Calculated properties

r2SCAN + SOC run on Ca2TiSiO6 in Fm-3m finished: valence split off energy = 0.019 eV, valence spin splitting = 0.00 meV, valence spin splitting coefficient α = 0.00 eV Å, conduction split off energy = 0.029 eV, conduction spin splitting = 0.00 meV
DFT-r2SCAN run on AlB in C2 finished: volume = 11.0 Å³/atom
r2SCAN+rVV10 with HSE06 band edges run on W3Se4S2 in P-6m2, N_S (remark: The perfect crystal gains by a distortion that a defect or a carrier set off in another calculation, so it is probably unstable at 0 K, and these numbers are for the undistorted form) finished: unpaired electrons (charge 0) = 1, unpaired electrons (charge -1) = 0.00
DFT-r2SCAN run on strontium metavanadate (SrV2O6) in C222 finished: electron effective mass = 4.10 m_e
DFT-HSE06 run on cobalt distannide (CoSn2) in I4/mcm finished: volume = 17.7 Å³/atom [lab value: volume 18.42 Å³/atom (diffraction)]
DFT-r2SCAN run on C3H6N8 in P-1, under an applied pressure of 1.5 GPa finished: calculated band gap = 4.29 eV
DFT-r2SCAN run on ErFe6Sn6 in Cmcm finished: states at the Fermi level per eV per atom of its element (Er 5d) = 0.60, states at the Fermi level per eV per atom of its element (Fe 3d) = 0.50, states at the Fermi level per eV per atom of its element (Sn 5s) = 0.035, states at the Fermi level per eV per atom of its element (Sn 5p) = 0.16
DFT-r2SCAN run on Ta2MoO8 in Cmm2, +2.4% biaxial strain in the (100) plane finished: volume = 14.3 Å³/atom